Computed values

According to PBEsol, tetragonal MnCo5Pt2 [I4/mmm] has a mean atomic volume of 11.9 A^3/atom.
According to r²SCAN+U, Mn4SnH2Si4B2O18 [P-1] has a mean atomic volume of 11.0 A^3/atom. As measured, it has a volume of 10.94 Å³/atom (diffraction).